AlCuMg in No. 62
functional: r²SCAN+rVV10
volume: 16.0 Å³ per atom

α-bismuth triborate, gap: HSE06, wavelength: 589, thickness: 500
functional: PBE with spin-orbit coupling, by independent particles and with the shift to HSE06's gap, where absorption reaches 1 per μm
remark: by direct transitions alone, 0.33 eV above the indirect gap
threshold energy hν for an absorption coefficient of 1 per μm including the spin-orbit interaction: 5.20 eV

Zr2VN3 in No. 139
functional: DFT (r2SCAN)
remark: not the ground state
average DOS within approximately ±0.2 eV of the Fermi level: 0.372 states/eV per atom
spin polarisation in the vicinity of the Fermi level: 41.47 %
largest atomic spin magnetic moment: 2.026 Bohr magnetons

ReMo3S6Se2 in No. 156, strained +1.5% in shear between [1-100] and [11-20]
functional: PBE+D3(BJ)
average DOS within approximately ±0.4 eV of the Fermi level: 0.217 states/eV per atom
E_strain: 0.982 meV per atom
shearing stress: 1.199 GPa

4H-SiC crystal grown in hydrogen (10^−1 bar, 1950 °C, anion share 0.9) with Al incorporated at 10^18.8 cm⁻³
functional: VASP (PBEsol)
remark: hydrogen from H2 or its compound with the anion, whichever gives it the lower chemical potential; in holes, at the solubility limit
log10 doping limit (cm⁻³): 20.47

sodium tetrafluoroaurate in No. 140
functional: r²SCAN+rVV10
theoretical density: 6.15 g cm⁻³
atomization energy per atom: 3.34 eV atom⁻¹
measured: density = 5.88 g/cm³ (KBrF4 type, powder, X-ray density)

Zn2Pd2PrCa3 in No. 123
functional: DFT (r2SCAN)
formation enthalpy: -0.47 eV atom⁻¹

ordered K0.5Na0.5OsO3 in No. 74
functional: DFT (r2SCAN)
maximum local moment m_max: 1.17 Bohr magnetons
magnetisation μ_0M: 0.01 T
magnitude of the spin polarisation of the Fermi-level density of states: 27 %

EuCsSi4 in No. 47, In-on-Si substitution (8-fold site), substituted fraction x = 1/16
functional: DFT-PBEsol
lattice parameter a: 3.929 angstrom
lattice parameter b: 4.245 angstrom
lattice parameter c: 9.687 angstrom
average nearest-neighbor distance at the 2-coordinate dopant site: 2.616 angstrom
volumetric strain based on volume per atom: 1.998 %

Zn15Ni2Lu2 in No. 166
functional: DFT (r2SCAN)
volume: 14.7 Å³ per atom

cesium bismuth molybdate in No. 164
functional: DFT (r2SCAN)
volume: 22.0 Å³ per atom

ordered Cd0.5Zn0.5O in No. 156
functional: hybrid DFT (HSE06)
volume: 14.0 Å³ per atom

colquiriite-type GaSrLiF6
functional: r²SCAN+rVV10
remark: with a line 89% as strong at 497 cm⁻¹
ν (strongest IR line): 410 1/cm

BaY2Se4 in Pnma
functional: hybrid DFT (HSE06)
calculated smallest direct gap: 2.16 eV

PtLaAs in No. 216
functional: r²SCAN+D4
calculated electronic band gap: 0.00 eV

Yb3Mg2Ga in P-3m1
functional: DFT (r2SCAN)
magnetization M: 0.00 μ_B/atom

BaPb2C2O6F2 in No. 166
functional: r²SCAN+rVV10
theoretical density: 6.65 g cm⁻³
energy relative to competing phases: -27 meV per atom
atomization energy per atom: 5.47 eV atom⁻¹

niobium trisulfide in No. 11
functional: r²SCAN+rVV10
formation enthalpy: -0.93 eV atom⁻¹

IrPSe in No. 198
functional: DFT (r2SCAN)
electronic contribution to the dielectric constant from r2SCAN: 13.81

Cu3GdS3 in No. 162
functional: DFT-PBE
maximum local moment m_max: 6.84 Bohr magnetons
magnetisation μ_0M: 0.00 T
energy by which FM order is favored over the best competing order: -7 meV per magnetic atom

Pb3H2S3Br2 in Cm
functional: r²SCAN+rVV10
magnetization M: 0.00 μ_B/atom

Lu6PtCl10 in P-1
functional: r²SCAN+rVV10
magnetization M: 0.00 μ_B/atom

cadmium telluride, -2% isotropic strain within the (001) plane
functional: DFT (LDA)
remark: without LO-TO splitting
ω_max(Γ): 155 1/cm
measured: unstrained CdTe (F-43m): highest zone-centre phonon = 141 cm⁻¹ (Raman scattering)

VLiO2 in No. 186
functional: DFT (r2SCAN)
formation enthalpy: -2.51 eV atom⁻¹